Computed values

We ran r2SCAN+U+rVV10 on CsNaCoCl$_{4}$ (space group P2$_{1}$/m) and found that its highest spin moment in any atom-centred sphere is 2.56 Bohr magnetons. When Na$_{2}$Cu$_{2}$Si$_{4}$O$_{11}$ (space group P$\bar{1}$) is calculated with r2SCAN+U, the highest spin moment in any atom-centred sphere is 0.74 Bohr magnetons. We ran r2SCAN+U on FePtO2 (space group R-3m) and found that its highest spin moment in any atom-centred sphere is 3.92 Bohr magnetons. We ran r2SCAN on BaMnRhAs$_{2}$ (space group I$\bar{4}$m2) and found that its highest spin moment in any atom-centred sphere is 3.56 Bohr magnetons. When MnPd$_{5}$Ge (space group P4/mmm) is calculated with r2SCAN, the highest spin moment in any atom-centred sphere is 4.21 Bohr magnetons. We ran r2SCAN on HfTiBi (space group Pnma) and found that its highest spin moment in any atom-centred sphere is 0.62 Bohr magnetons. We ran r2SCAN on CoNiAs (space group Amm2) and found that its highest spin moment in any atom-centred sphere is 1.39 Bohr magnetons. We ran r2SCAN+U on Mn$_{3}$O$_{2}$(BO$_{3}$) (space group P2/m) and found that its highest spin moment in any atom-centred sphere is 4.21 Bohr magnetons. We ran r2SCAN on Sr2RuO4 (space group I41/acd) and found that its highest spin moment in any atom-centred sphere is 1.10 Bohr magnetons and its E(best non-AM order) − E(best AM order) is -185 meV per magnetic atom. We ran r2SCAN on FeCoRhIr (space group Pmmm) and found that its highest spin moment in any atom-centred sphere is 3.28 Bohr magnetons. When kambaldaite (NaNi$_{4}$(CO$_{3}$)$_{3}$(OH)$_{3}$·3H$_{2}$O) is calculated with r2SCAN+U+rVV10, the highest spin moment in any atom-centred sphere is 1.70 Bohr magnetons, the mean spin-splitting energy over the uppermost 1 eV of the occupied bands is 0.011 eV, the mean spin-splitting energy over the first 1 eV of the unoccupied bands is 0.003 eV and the E(best non-AM order) − E(best AM order) is 1.2 meV per magnetic atom. As measured, CsMnF3 (Pm-3m) has an ordered moment of 4.77 μB (for Mn, 10 K, neutron powder diffraction). We ran r2SCAN+U on cubic perovskite caesium manganese fluoride and found that its highest spin moment in any atom-centred sphere is 4.31 Bohr magnetons.